Calculated properties

## CoCu2In (#123)
DFT (PBE) results
E_f: 0.11 eV/atom

## Lu2VPO8 (#119)
DFT (r2SCAN) results
average electron effective mass: 1.86 m₀

## PtZnGa (#131)
DFT (r2SCAN) results
K0: 128 GPa

## Ni4H3 (#121)
DFT (r2SCAN) results
theoretical density: 7.69 g/cm^3
energy relative to competing phases: 79 meV/atom
cohesive energy per atom: 3.59 eV/atom
electronic density of states at the Fermi level N(EF): 0.53 per eV per atom

## Y5Si3 (#193)
DFT (PBE) results
ωp,min over all directions: 1.68 eV
maximum directional plasma frequency ωp,max: 1.72 eV
rms electron velocity at the Fermi level: 2.16 10⁵ m/s
product of bulk resistivity and electron mean free path: 40.6 10⁻¹⁶ Ω m²
resistivity times electron mean free path along the axis where the product is smallest: 34.6 10⁻¹⁶ Ω m²
ρλ along the worst axis: 44.5 10⁻¹⁶ Ω m²

## BaThTi2O6 (#26), double counting: following, kelvin: 600
PBEsol+DMFT at 600 K results
magnetic-ion share of the DMFT DOS at the gap edge where that share is smaller (0 if gapless or if a wide band sets the gap): 0.0 %

## BaAgP (#194)
DFT (PBE) results
theoretical density: 5.78 g/cm^3
energy relative to competing phases: -67 meV/atom
cohesive energy per atom: 3.40 eV/atom

## damiaoite (PtIn2)
DFT (PBE) results
density of states within about 0.2 eV of the Fermi energy: 0.375 states/eV per atom
⟨vF⟩: 11.45 10⁵ m/s

## Dion–Jacobson layered perovskite rubidium calcium tantalate
a calculation of effective masses (r2SCAN on HSE06's structure, without spin-orbit coupling) results
avg. mh*: 3.43 m₀
electron density-of-states effective mass: 0.88 m₀
electron effective mass in the lightest direction: 0.30 m₀
interband spacing to the next-higher band at the electron band edge: 0.21 eV
m*_DOS,h: 9.65 m₀
effective hole mass mh* along the direction of smallest mass: 2.30 m₀

## BiCuO2 (#11)
DFT (PBEsol) results
total magnetic moment per atom: 0.00 μB/atom

## NaTl2MoF6 (Fm-3m)
DFT (PBE) results
volume: 16.9 Å³ per atom
lab value: volume 16.17 Å³/atom (diffraction)

## CdSbSe3 (C2/m)
revPBE+D3(BJ) results
hole eff. mass (directional harmonic avg.): 0.304 m₀

## Cr2O3Cl3 (Cc)
r2SCAN+rVV10 results
theoretical density: 2.80 g/cm^3
energy relative to competing phases: 52 meV/atom
cohesive energy per atom: 4.15 eV/atom

## Ti2AuN (#194)
DFT (PBEsol) results
electron-phonon resistivity at 300 K: 25.9 micro-ohm cm

## lithium imide (Li2NH) (#11)
r2SCAN+D3 results
theoretical density: 1.59 g/cm^3
energy relative to competing phases: 20 meV/atom
lab value: Li2NH (phase not stated): density 1.48 g/cm³

## SiHBr3 (#19)
r2SCAN+D4 results
theoretical density: 3.08 g/cm^3
energy relative to competing phases: -10 meV/atom

## Hf2N2Cl (#164)
r2SCAN+rVV10 results
E_f: -1.83 eV/atom

## Pd5InSi (#123)
DFT (r2SCAN) results
theoretical density: 10.23 g/cm^3
energy relative to competing phases: -18 meV/atom
cohesive energy per atom: 4.55 eV/atom
electronic density of states at the Fermi level N(EF): 0.27 per eV per atom

## Ca2BiTaO6 (#87)
DFT (PBE) results
E_f: -2.44 eV/atom

## GeSi3 (#115), biaxially strained by -2.4% in the (001) plane, cell otherwise fixed
GFN1-xTB (tight binding) results
calculated electronic band gap: 0.00 eV

## AlB2-type VB2 (P6/mmm)
DFT (PBE) results
density of states within about 0.2 eV of the Fermi energy: 0.411 states/eV per atom
⟨vF⟩: 4.833 10⁵ m/s

## MoSbSe2 (#156)
r2SCAN+rVV10 results
theoretical density: 5.36 g/cm^3
energy relative to competing phases: 108 meV/atom
cohesive energy per atom: 4.01 eV/atom

## Ti5Nb2In2B10 (#156), spin polarization neglected
DFT (PBE) results
theoretical density: 6.03 g/cm^3
cohesive energy per atom: 6.50 eV/atom
electronic density of states at the Fermi level N(EF): 0.24 per eV per atom

## Zr2Al (#189)
DFT (r2SCAN) results
total magnetic moment per atom: 0.00 μB/atom